Computed values

Al₄PtRu₃ (R-3m), (11-20)-oriented surface, 8.4 Å thin film
functional: PBEsol+DMFT
Sommerfeld constant: 12.200 mJ/(mol K²)

La2RhPtGa6 (Amm2)
functional: PBEsol+DMFT
Sommerfeld constant: 12.32 mJ/(mol K²)

MoP (I4₁md)
functional: PBEsol+DMFT
Sommerfeld constant: 3.478 mJ/(mol K²)
experiment: MoP (P-6m2): Sommerfeld coefficient 2.38 mJ/(mol K²) (from the heat capacity, on a single crystal)

MnP-type AsMo (Pnma)
functional: PBEsol+DMFT
Sommerfeld constant: 2.944 mJ/(mol K²)

N₄Ti₃V₂ (C2/m), at p = 4 GPa
functional: PBEsol+DMFT
Sommerfeld constant: 5.625 mJ/(mol K²)

AlCuTi (Imma)
functional: PBEsol+DMFT
Sommerfeld constant: 16.224 mJ/(mol K²)

Cu₃HfRhTi (P4mm)
functional: PBEsol+DMFT
Sommerfeld constant: 11.670 mJ/(mol K²)

CFe₆N₂ (P-31m), at p = 10 GPa
functional: PBEsol+DMFT
Sommerfeld constant: 69.399 mJ/(mol K²)

FeNbPt₂ (P4/mmm)
functional: PBEsol+DMFT
Sommerfeld constant: 20.320 mJ/(mol K²)

Ta6FeIr (Pm-3)
functional: PBEsol+DMFT
Sommerfeld constant: 13.000 mJ/(mol K²)

CoNi2Al3 (P-3m1)
functional: PBEsol+DMFT
Sommerfeld constant: 12.984 mJ/(mol K²)

CuS (P2₁/c), same cell size and shape as AuS
functional: PBEsol+DMFT
Sommerfeld constant: 2.828 mJ/(mol K²)